Formula & Space group & System & Theory & Remark & Result & expt. \\
\hline
KIOF4 & Cm, No. 8 & - & hybrid DFT (HSE06) & - & calculated direct gap Eg^dir 6.89 eV & - \\
Cs2PtGe2 & P-3m1, No. 164 & - & MS2 & - & average electron effective mass 0.20 m0 & - \\
Na2Cu4S3 & C2/m, No. 12 & - & hybrid DFT (HSE06) & - & calculated direct gap Eg^dir 0.78 eV & - \\
Ti3RhH4 & P4/mmm, No. 123 & - & DFT-PBEsol & - & electron-phonon-coupling-weighted log-average phonon energy 21.8 meV; clean-limit London penetration depth 79 nm; clean-limit coherence length 377 nm; relative width of the superconducting gap distribution on the Fermi surface 99 %; λ⟨ω²⟩ 961 meV² & - \\
AgAlP2S6 & C2, No. 5 & (0 0 1) face & HSE06, with the vacuum from r2SCAN+rVV10 & - & surface IP (HSE06) 6.39 eV; HSE06 electron affinity of the most stable surface 3.64 eV & - \\
KY2CuSe4 & Cmcm, No. 63 & - & hybrid DFT (HSE06) & - & calculated direct gap Eg^dir 1.90 eV & - \\
NbMoS4 & C2/m & sheet, 1 layer & PBE+D3(BJ) & - & energy of cleavage 0.56 J m-2 & - \\
TeCl2 & Pnn2, No. 34 & - & r2SCAN+D4 & - & calculated bandgap energy 0.69 eV & - \\
SrLa2Ti3O10 & Cmcm, No. 63 & - & hybrid DFT (HSE06) & - & calculated direct gap Eg^dir 3.65 eV & - \\
Cd2SSe & P-4m2, No. 115 & -1% [001] uniaxial strain & DFT-PBEsol & - & a-axis length 4.234 Å; c lattice constant 5.897 Å; mass density 5.276 g cm⁻³; average nearest-neighbor distance 2.560 Å; minimum first-shell distance around Se 2.622 Å; longest Se–X distance (X = first-shell neighbor) 2.622 Å & - \\
Na3SbS4 & I-42m & - & DFT (r2SCAN) & - & E_form -0.90 eV atom⁻¹ & - \\
L10 FePt & P4/mmm & - & DFT (r2SCAN) & - & B0 218 GPa & FePt (L1_0 tetragonal, P4/mmm): bulk modulus 231 GPa (300 K, high-pressure synchrotron powder XRD) \\
InTe & Fm-3m, No. 225 & - & r2SCAN+rVV10 & - & mass density 6.79 g cm⁻³; energy of cohesion 2.96 eV atom⁻¹; electronic density of states at the Fermi level N(EF) 0.445 per eV per atom & InTe (I4/mcm): density 6.29 g/cm³ (298 K) \\
CsBiO2 & C2/c, No. 15 & - & r2SCAN, with polar phonons by Feynman's polaron & - & phonon-renormalised electron mass (Fröhlich polaron) 2.045 m0 & - \\
HfTi2NbN4 & P-6m2 & - & DFT (r2SCAN) & - & lowest Γ-point phonon frequency excluding acoustic modes (imaginary reported as negative) 92.69 cm⁻¹ & - \\
TiO2 & C2/m & on the lattice of ZrO2 & PBEsol+U & doubtful: a control may not isolate what it is meant to, or may not be quite as described & direction-averaged hole mass mh (harmonic mean) 2.233 m0 & unstrained TiO2 (anatase, I41/amd): hole mass 0.8 m_e (298 K) \\
NbMnB4 & Pmmm, No. 47 & - & DFT-PBEsol & - & E_form -0.51 eV atom⁻¹ & - \\
Ge3Br4Cl2 & P-1, No. 2 & - & r2SCAN, of the electrons alone, at long wavelengths & - & birefringence Δn 0.433; refractive index n 2.160 & - \\
BaUO4 & R-3m, No. 166 & - & DFT (r2SCAN) & - & mass density 8.13 g cm⁻³; E_hull (compound itself excluded from the hull) 79 meV atom⁻¹; energy of cohesion 6.51 eV atom⁻¹ & BaUO4 (orthorhombic, Pbcm): density 7.56 g/cm³ (298 K) \\
Zn3S2Se & I-4m2, No. 119 & - & PBEsol+D3 & - & direction-averaged hole mass mh (harmonic mean) 0.348 m0 & - \\
Pb2SeTe & R-3m, No. 166 & - & PET-MAD-S 1.6 (machine-learned potential) & - & lowest Γ-point phonon frequency excluding acoustic modes (imaginary reported as negative) 34.85 cm⁻¹ & - \\
NaBaVO4 & P-3m1 & - & r2SCAN+U & - & net spin moment 0.00 μ_B/atom & - \\
Be2ThB2O7 & Pnma, No. 62 & - & hybrid DFT (HSE06) & - & calculated direct gap Eg^dir 6.28 eV & - \\
TaMoCS & P3m1, No. 156 & - & DFT-PBEsol & - & lowest Γ-point phonon frequency excluding acoustic modes (imaginary reported as negative) 165.1 cm⁻¹; basal-plane resistivity due to electron-phonon scattering at 300 K 30.31 μΩ·cm; c-axis ρe-ph at 300 K 33.41 μΩ·cm; electron-phonon coupling constant λ 0.750; conduction-electron mean free path at 300 K 3.487 nm & - \\